Calculated properties

compound & method & energy of Mn²⁺'s emission [eV] \\
\hline
post-titanite CaGe2O5 & a hybrid's calculation of manganese's light (HSE06 ΔSCF on r2SCAN+U's structure, scaled to measurement) & 2.366 \\